Formula	Symmetry	Case	Functional	Volume [Å³/atom]	measured
GaNbPt	F-43m	-	vdW-DF-C09	18.1	-
MoNb3Si2	Fmm2	-	r2SCAN meta-GGA	15.8	-
AgAl5	P4/mmm	-	PET-OMat-S (machine-learned potential)	16.6	-
FeNi2	Cm	-	r2SCAN meta-GGA	11.0	-
triclinic Bi2Rh	-	-	r2SCAN+rVV10	25.4	Bi2Rh (P21/c): volume 24.14 Å³/atom (diffraction)
Ba5Nb5O14	P2/m	-	r2SCAN meta-GGA	14.3	-
V3CrGa2N2	P3m1	-	r2SCAN meta-GGA	11.7	-
SiGe5Sb8	Cc	-	r2SCAN meta-GGA	31.3	-
MgMnNb6	Pm-3	uniaxially strained by -2.4% along [111]	MACE-MPA-0 (machine-learned potential)	17.6	-
Cd2Pb2SSe3	Cm	-	GGA-PBEsol	24.4	-
C4H12Br6O4Ta2	P-1	under biaxial strain of -1.5% in the (001) plane	r2SCAN+D3(BJ)	14.3	unstrained C4H12Br6O4Ta2 (P-1): volume 14.38 Å³/atom (100 K, diffraction)
CeO8Th3	Pm-3m	-	r2SCAN meta-GGA	14.3	-
InGeAsS	P3m1	-	DFT-LDA	23.5	-
LiO4PbTl	Imma	-	r2SCAN meta-GGA	14.3	-
Al9SrY2	R-3m	-	DFT-LDA	19.5	-
InLaRh2	P4/mmm	-	r2SCAN meta-GGA	19.4	-
V2Pt3	I4/mmm	-	GGA-PBEsol	14.0	-
In5AlP3Sb3	Amm2	-	r2SCAN meta-GGA	24.3	-
BaCaWF7	P21/c	-	r2SCAN+U	15.2	-
AsCu2GaSe4	I-4	-	GGA-PBEsol	22.9	-
Ba4InO8Sb	Cmmm	-	r2SCAN meta-GGA	16.6	-
NbSi6Ta2	C222	-	r2SCAN meta-GGA	14.4	-
BaCdS2	Pnma	spin-restricted	r2SCAN+rVV10	26.3	BaCdS2 (Pnma): volume 26.38 Å³/atom (diffraction)
AlGa2In3P6	C222	-	r2SCAN+D3(BJ)-ATM	22.7	-
CsNpAu2Sb2	P-3m1	-	r2SCAN+rVV10	30.6	-
Cr5C2Se	Cmmm	-	r2SCAN meta-GGA	13.1	-
Ge4NiRuY2	Amm2	-	SevenNet-0 (machine-learned potential)	18.7	-
Al2O6SnZn	R3	-	MACE-MPA-0 (machine-learned potential)	10.1	-
AuGaY	C2/m	-	r2SCAN meta-GGA	20.6	-
CsNp(SO4)2	P21/c	-	r2SCAN+U	15.5	volume 15.29 Å³/atom (296 K, diffraction)
Sn4TiV	I4/mcm	-	r2SCAN meta-GGA	21.9	-
AlCCo2Ni	P4/mmm	-	r2SCAN meta-GGA	10.3	-